First-principles data

- monoclinic Ag3MnO4 (C2/m): r2SCAN+U cell volume per atom 12.6 Å^3/atom
- iodide of Millon's base (Hg2IN): PET-MAD-S 1.6 (machine-learned potential) cell volume per atom 28.5 Å^3/atom
- monoclinic F5Mn (P2_1): r2SCAN+rVV10 cell volume per atom 12.3 Å^3/atom
- cubic Ag3Ba4Ge20 (Pm-3n): HSE06+D3 cell volume per atom 22.8 Å^3/atom [measured: volume = 23.59 Å³/atom (diffraction)]
- trigonal C6Ta5Ti (P-3m1): DFT (PBEsol) cell volume per atom 10.8 Å^3/atom
- TaRh (P4/mmm): PET-OMat-S (machine-learned potential) cell volume per atom 15.9 Å^3/atom
- tetragonal Cr7V (I4/mmm): r2SCAN meta-GGA cell volume per atom 12.9 Å^3/atom
- Y2HfTa2Ge4 (P41): r2SCAN meta-GGA cell volume per atom 19.2 Å^3/atom
- monoclinic CoO5SrTe (C2/c): SevenNet-l3i5 (machine-learned potential) cell volume per atom 14.3 Å^3/atom
- tetragonal Bi2KMg4Sb (P4/mmm): LAK cell volume per atom 32.3 Å^3/atom
- orthorhombic Cd3Mg2S3Se2 (Imm2): MACE-MPA-0 (machine-learned potential) cell volume per atom 26.5 Å^3/atom
- orthorhombic Br2F2KRb (Cmcm), +1.5% biaxial strain in the (100) plane: PET-MAD-S 1.6+D3(BJ) (machine-learned potential) cell volume per atom 25.4 Å^3/atom
- tetragonal Ag2AuIn (P4/mmm): r2SCAN meta-GGA cell volume per atom 18.4 Å^3/atom
- LuMgTiH7 (Pm): r2SCAN+rVV10 cell volume per atom 8.5 Å^3/atom
- monoclinic FeMnSe4 (P2/m): r2SCAN+rVV10 cell volume per atom 20.1 Å^3/atom
- orthorhombic CHf3Rh (Cmcm): r2SCAN meta-GGA cell volume per atom 16.7 Å^3/atom